First-principles data

[DD-r2SCANH with spin-orbit coupling] Tl4OHCl3 (#146): theoretical E_gap = 3.67 eV
[r2SCAN meta-GGA] Li2SO4·H2O (#4): magnetic moment per atom = 0.00 μB/atom
[r2SCAN+rVV10] CaY2Se4 (I-42d): magnetic moment per atom = 0.00 μB/atom
[HSE06 hybrid DFT] magnesium indium selenide (MgIn2Se4) (#166): mean atomic volume = 28.8 A^3/atom
[r2SCAN, for the best-conducting or the mean polarisation] B2 CuLu (remark: above a zero of ε1 at 2.58 eV that is too damped to count): energy of the first plasmon for the polarisation of highest conductivity or averaged over polarisations = 11.53 eV
[r2SCAN meta-GGA] SnMg5Te3 (#160): mean atomic volume = 31.5 A^3/atom
[r2SCAN meta-GGA] LaYSc2O6 (Pmc21): E_form = -3.83 eV per atom
[r2SCAN+rVV10] K2Zn3SnAs4 (Cm): magnetic moment per atom = 0.00 μB/atom
[PBEsol, at 300 K with vibrations] barium metaniobate (BaNb2O6) (#55): atomic volume at 300 K with phonon contributions (PBEsol) = 13.81 A^3/atom [experiment: BaNb2O6 (P21/c): volume 13.86 Å³/atom (diffraction)]
[DFT (PBE)] 1T-TiTe2 (P-3m1): volumetric mass density = 5.87 g cm⁻³, energy relative to competing phases = -27 meV/atom, cohesive energy = 4.07 eV per atom, density of states at the Fermi level = 0.50 per eV per atom [experiment: density 6.34 g/cm³ (hexagonal), cohesive energy 3.84 eV per atom (heats of formation)]
[a learned potential, at 300 K with vibrations, on a structure that the potential relaxed and DFT didn't] skutterudite Os4YP12: vibrationally corrected equilibrium volume at 300 K (machine learning interatomic potential) = 15.43 A^3/atom
[r2SCAN meta-GGA] Zr2HfEuN4 (#160): E_form = -1.84 eV per atom
[DFT (PBE)] MnNiTeO6 (#149): volumetric mass density = 5.78 g cm⁻³, energy relative to competing phases = 34 meV/atom, cohesive energy = 4.41 eV per atom
[r2SCAN meta-GGA] MnP-type RhSb: magnetic moment per atom = 0.00 μB/atom
[r2SCAN meta-GGA] MgReO3 (R3c): volumetric mass density = 8.03 g cm⁻³, energy relative to competing phases = 121 meV/atom, cohesive energy = 5.61 eV per atom
[r2SCAN+rVV10] lithium superoxide (LiO2) (#18), NM calculation: shear modulus of elasticity = 46.7 GPa, Young's modulus (Y) = 114 GPa
[r2SCAN meta-GGA] AgCoO2 (R-3m), +1.5% uniaxial strain along [0001] (remark: without LO-TO splitting): highest Γ-point phonon frequency = 648 cm^-1
[r2SCAN meta-GGA] Zn3Ni (#225): volumetric mass density = 8.41 g cm⁻³, cohesive energy = 2.40 eV per atom, density of states at the Fermi level = 0.31 per eV per atom
[PBE+D3(BJ)] ReMoS4 (#6): mean atomic volume = 17.0 A^3/atom
[r2SCAN meta-GGA] Al3IrCa4Si2 (#38): volumetric mass density = 3.48 g cm⁻³, energy relative to competing phases = 189 meV/atom, cohesive energy = 4.05 eV per atom, density of states at the Fermi level = 0.35 per eV per atom
[PBEsol interface lineup with HSE06 bulk band edges including spin-orbit coupling] Lu-first Y3Si5/Si interface at a doping concentration of 3 × 10²⁰ cm⁻³: ΦBn = 0.334 eV
[r2SCAN+rVV10] KTlTe2 (P-6m2): magnetic moment per atom = 0.00 μB/atom
[r2SCAN meta-GGA] ZrScN2 (#166): ratio of the two largest principal plasma energies (smaller/larger) = 1
[r2SCAN meta-GGA] SnSiO4 (#109): conduction-band effective mass = 0.30 m₀
[r2SCAN+rVV10] Bi2SiO4Cl2 (100) (#15): surface ionisation energy = 7.90 eV
[r2SCAN+rVV10] ScHgCsI6 (#82): theoretical E_gap = 0.87 eV
[r2SCAN meta-GGA] hexagonal tungsten carbide, uniaxially strained by -2.4% along [0001]: mean atomic volume = 10.3 A^3/atom [experiment: unstrained WC (P-6m2): volume 10.32 Å³/atom (diffraction)]
[the learned potential PET-MAD, at its own relaxed structure and not DFT's] W2Ta3Hf3Te4 (#99): MLIP-relaxed volume = 22.09 A^3/atom, ML-potential energy of formation for structures optimised with the same potential = -0.379 eV per atom, energy relative to competing phases from a machine-learning potential at its own optimized geometries = 174 meV/atom
[r2SCAN+rVV10] berndtite (tin(IV) sulfide) (#164), two-dimensional crystal, 2 monolayers: energy of cleavage = 0.27 J/m²
[r2SCAN+U] CuFe2O3 (R3m): mean atomic volume = 11.2 A^3/atom
[r2SCAN+D4] SbPS2 (#15): theoretical minimum direct band gap = 1.65 eV
[DFT (PBE)] TiAu2 (I4/mmm), (001) surface, 8.5 Å film: density of states within about 0.2 eV of the Fermi energy = 1.145 states/eV per atom, DOS spin polarization near EF = 21.32 %, largest local spin magnetic moment μ_spin = 0.546 Bohr magnetons